DFT (r2SCAN) run on AlO3Sc (R-3) finished: lowest Γ-point phonon frequency excluding acoustic modes (imaginary reported as negative) = 240.5 cm-1, coefficient of linear expansion at 300 K averaged over the three principal axes = 5.642 ppm/K, macroscopic Grüneisen parameter at 300 K = 1.263, isobaric heat capacity at 300 K = 88.55 J/(mol K), entropy (298.15 K) = 66.60 J/(mol K); vs measured: AlO3Sc (Pnma): linear thermal expansion coefficient 9 10⁻⁶/K (283 to 1373 K, high-temperature X-ray powder diffraction)
DFT-PBEsol run on CuPt3 (Pmmm) finished: lowest Γ-point phonon frequency excluding acoustic modes (imaginary reported as negative) = 71.27 cm-1, coefficient of linear expansion at 300 K averaged over the three principal axes = 9.238 ppm/K, macroscopic Grüneisen parameter at 300 K = 2.441, isobaric heat capacity at 300 K = 101.60 J/(mol K), entropy (298.15 K) = 156.08 J/(mol K)
PET-OMAD-S (machine-learned potential) run on AsB3O6 (C2) finished: lowest Γ-point phonon frequency excluding acoustic modes (imaginary reported as negative) = 124.6 cm-1, coefficient of linear expansion at 300 K averaged over the three principal axes = 4.257 ppm/K, macroscopic Grüneisen parameter at 300 K = 0.236, isobaric heat capacity at 300 K = 141.3 J/(mol K), entropy (298.15 K) = 135.6 J/(mol K)
DFT (r2SCAN) run on PbSi3 (Fmm2) finished: lowest Γ-point phonon frequency excluding acoustic modes (imaginary reported as negative) = 85.28 cm-1, coefficient of linear expansion at 300 K averaged over the three principal axes = 3.774 ppm/K, macroscopic Grüneisen parameter at 300 K = 0.508, isobaric heat capacity at 300 K = 86.64 J/(mol K), entropy (298.15 K) = 115.64 J/(mol K)
DFT-PBEsol run on AsGa3Sb2 (P3m1) finished: lowest Γ-point phonon frequency excluding acoustic modes (imaginary reported as negative) = 40.48 cm-1, coefficient of linear expansion at 300 K averaged over the three principal axes = 7.001 ppm/K, macroscopic Grüneisen parameter at 300 K = 0.797, isobaric heat capacity at 300 K = 142.92 J/(mol K), entropy (298.15 K) = 221.88 J/(mol K)
DFT-PBEsol run on CuIn3P2Se2 (P-4m2) finished: lowest Γ-point phonon frequency excluding acoustic modes (imaginary reported as negative) = 44.90 cm-1, coefficient of linear expansion at 300 K averaged over the three principal axes = 6.015 ppm/K, macroscopic Grüneisen parameter at 300 K = 0.741, isobaric heat capacity at 300 K = 186.80 J/(mol K), entropy (298.15 K) = 287.76 J/(mol K)
PET-OMAD-S (machine-learned potential) run on IrMoPtW (Pmmm) finished: lowest Γ-point phonon frequency excluding acoustic modes (imaginary reported as negative) = 93.00 cm-1, coefficient of linear expansion at 300 K averaged over the three principal axes = 6.624 ppm/K, macroscopic Grüneisen parameter at 300 K = 2.287, isobaric heat capacity at 300 K = 96.76 J/(mol K), entropy (298.15 K) = 140.16 J/(mol K)
PET-OMAD-S (machine-learned potential) run on RuSiZr (Pnma) finished: lowest Γ-point phonon frequency excluding acoustic modes (imaginary reported as negative) = 112.8 cm-1, coefficient of linear expansion at 300 K averaged over the three principal axes = 6.337 ppm/K, macroscopic Grüneisen parameter at 300 K = 1.410, isobaric heat capacity at 300 K = 67.98 J/(mol K), entropy (298.15 K) = 83.37 J/(mol K)
DFT (r2SCAN) run on AsIrSb (P21/c) finished: lowest Γ-point phonon frequency excluding acoustic modes (imaginary reported as negative) = 90.73 cm-1, coefficient of linear expansion at 300 K averaged over the three principal axes = 6.060 ppm/K, macroscopic Grüneisen parameter at 300 K = 1.400, isobaric heat capacity at 300 K = 70.62 J/(mol K), entropy (298.15 K) = 93.42 J/(mol K)
DFT-PBEsol run on BaMoO4 (Cmcm) finished: lowest Γ-point phonon frequency excluding acoustic modes (imaginary reported as negative) = 18.23 cm-1, mean clamped-ion dielectric constant = 3.205, coefficient of linear expansion at 300 K averaged over the three principal axes = 9.634 ppm/K, macroscopic Grüneisen parameter at 300 K = 0.675, isobaric heat capacity at 300 K = 117.42 J/(mol K), entropy (298.15 K) = 160.80 J/(mol K); vs measured: BaMoO4 (I41/a): linear thermal expansion coefficient 8.53 10⁻⁶/K (powder, 298 to 1273 K, high-temperature X-ray diffraction), heat capacity 114.7 J/(mol K) (298 K), standard entropy 152.7 J/(mol K) (298.15 K, low-temperature calorimetry)
DFT-PBEsol run on Al2GaInSb4 (P-4m2) finished: lowest Γ-point phonon frequency excluding acoustic modes (imaginary reported as negative) = 38.28 cm-1, coefficient of linear expansion at 300 K averaged over the three principal axes = 4.910 ppm/K, macroscopic Grüneisen parameter at 300 K = 0.580, isobaric heat capacity at 300 K = 187.76 J/(mol K), entropy (298.15 K) = 299.68 J/(mol K)
PET-OMAD-S (machine-learned potential) run on MoNb2Si6 (C222) finished: lowest Γ-point phonon frequency excluding acoustic modes (imaginary reported as negative) = 159.0 cm-1, coefficient of linear expansion at 300 K averaged over the three principal axes = 8.419 ppm/K, macroscopic Grüneisen parameter at 300 K = 1.688, isobaric heat capacity at 300 K = 197.46 J/(mol K), entropy (298.15 K) = 196.38 J/(mol K)